DFT results

According to r²SCAN, Sc2InS (C2/m) has a unit-cell edge length a of 6.186 angstrom, a cell parameter along the b axis of 3.573 angstrom, a lattice parameter c of 7.833 angstrom, a ρ of 4.708 g cm⁻³, a mean nearest-neighbour distance of 2.679 angstrom and an In–neighbour distance averaged over the 6 closest atoms of 3.078 angstrom.
According to HSEsol, L12 PdCu3 has a unit-cell edge length a of 3.664 angstrom. In the lab, it shows a = 3.662 Å (α', ordered Cu3Au type).
According to r²SCAN, Ruddlesden-Popper dibarium stannate (I4/mmm, No. 139) has a unit-cell edge length a of 4.161 angstrom, a lattice parameter c of 13.32 angstrom, a ρ of 6.587 g cm⁻³, a mean nearest-neighbour distance of 2.236 angstrom and a Sn–neighbour distance averaged over the 6 closest atoms of 2.078 angstrom. Experiment gives it a = 4.141, c = 13.283 Å (powder). Experiment gives Ba2SnO4 (I4/mmm) a density of 6.4 g/cm³ (nanostructure, experimental, nanocrystalline powder, hydrostatic in toluene).
According to r²SCAN, tetragonal Hf3Si2 (P4/mbm, No. 127) has a unit-cell edge length a of 6.999 angstrom, a lattice parameter c of 3.661 angstrom, a ρ of 10.96 g cm⁻³, a mean nearest-neighbour distance of 2.621 angstrom, a minimum first-shell distance around Si of 2.448 angstrom and a longest Si–X distance (X = first-shell neighbor) of 2.791 angstrom. Experimentally, it has a = 6.982 Å (powder, Debye-Scherrer X-ray diffraction) and a density of 10.92 g/cm³ (U3Si2 type).
At the HSE06+D3 level, monoclinic C2HgN2S2 (C2/m, No. 12) (at 1.5 GPa) shows a unit-cell edge length a of 10.75 angstrom, a cell parameter along the b axis of 3.895 angstrom, a lattice parameter c of 6.249 angstrom, a ρ of 4.024 g cm⁻³, a mean nearest-neighbour distance of 1.481 angstrom and a minimum first-shell distance around Hg of 2.421 angstrom. Experimentally, C2HgN2S2 (C2/m) has a = 10.878, b = 4.042, c = 6.435 Å (single crystal, single-crystal diffraction, on the paper's own axes). Experimentally, C2HgN2S2 (monoclinic, C2/m) at ambient pressure has a density of 3.71 g/cm³ (298 K).
At the r2SCAN+rVV10 level, monoclinic ZrNbSe3Te (Pm, No. 6) (-1.5% biaxial strain in the (001) plane) shows a unit-cell edge length a of 6.274 angstrom, a cell parameter along the b axis of 3.614 angstrom, a lattice parameter c of 12.85 angstrom, a ρ of 6.254 g cm⁻³, a mean nearest-neighbour distance of 2.652 angstrom and a minimum first-shell distance around Te of 2.806 angstrom.
At the r²SCAN level, vanadium incorporated on the silicon sublattice in cubic nickel disilicide (Fm-3m, No. 225) (3.85% V) shows a unit-cell edge length a of 5.388 angstrom, an average bond length at the dopant site (4 nearest neighbors) of 2.457 angstrom and a relative variation of the volume per atom of 0.258 %.
At the rev-vdW-DF2 level, UAs2 (P4/nmm) shows a unit-cell edge length a of 3.952 angstrom and a lattice parameter c of 8.038 angstrom. When it is measured, a = 3.95, c = 8.12 Å (Fe2As type, x-ray diffraction).
At the r²SCAN level, Mo_Nb in rhombohedral Zr3NbN4 (R-3m, No. 166) (1 in 4) shows a unit-cell edge length a of 3.217 angstrom, a lattice parameter c of 31.23 angstrom, an average bond length at the dopant site (6 nearest neighbors) of 2.267 angstrom and a relative variation of the volume per atom of -0.363 %.
At the HSEsol level, cubic SmRh2 (Fd-3m, No. 227) shows a unit-cell edge length a of 7.458 angstrom. In experiments on it, a = 7.492 Å (MgCu2 type, Rh-rich).
At the PBEsol level, In substituting for Ge in K2MgGeS4 (C2) (1 in 4) shows a unit-cell edge length a of 9.777 angstrom, a cell parameter along the b axis of 8.314 angstrom, a lattice parameter c of 7.073 angstrom, an average bond length at the dopant site (4 nearest neighbors) of 2.444 angstrom and a relative variation of the volume per atom of 1.274 %.
According to r²SCAN, Sc_Hf (site 2 of 3) in orthorhombic Hf5Ru6Sn (Immm, No. 71) (20% Sc) has a unit-cell edge length a of 4.544 angstrom, a cell parameter along the b axis of 6.444 angstrom, a lattice parameter c of 13.63 angstrom, an average bond length at the dopant site (8 nearest neighbors) of 2.803 angstrom and a relative variation of the volume per atom of -0.801 %.
According to vdW-DF2, InI (Cmcm) has a unit-cell edge length a of 4.953 angstrom, a cell parameter along the b axis of 13.848 angstrom and a lattice parameter c of 5.272 angstrom. When it is measured, a = 4.763, b = 12.781, c = 4.909 Å (diffraction, on the paper's own axes).
At the r²SCAN level, monoclinic LuTaSe4 (P2/c, No. 13) shows a unit-cell edge length a of 6.475 angstrom, a cell parameter along the b axis of 6.941 angstrom, a lattice parameter c of 6.728 angstrom, a ρ of 7.579 g cm⁻³, a mean nearest-neighbour distance of 2.564 angstrom and a lattice parameter β (conventional cell) of 103.2 degrees.
At the r²SCAN level, monoclinic YTa3N6 (P21/m, No. 11) shows a unit-cell edge length a of 8.531 angstrom, a cell parameter along the b axis of 3.151 angstrom, a lattice parameter c of 8.862 angstrom and a lattice parameter β (conventional cell) of 107.6 degrees.
At the r²SCAN level, rhombohedral CoPd2PtTe6 (R-3, No. 148) (at 1 GPa) shows a unit-cell edge length a of 6.926 angstrom, a lattice parameter c of 16.56 angstrom, a ρ of 8.923 g cm⁻³, a mean nearest-neighbour distance of 2.610 angstrom, a minimum first-shell distance around Co of 2.563 angstrom and a longest Co–X distance (X = first-shell neighbor) of 2.563 angstrom.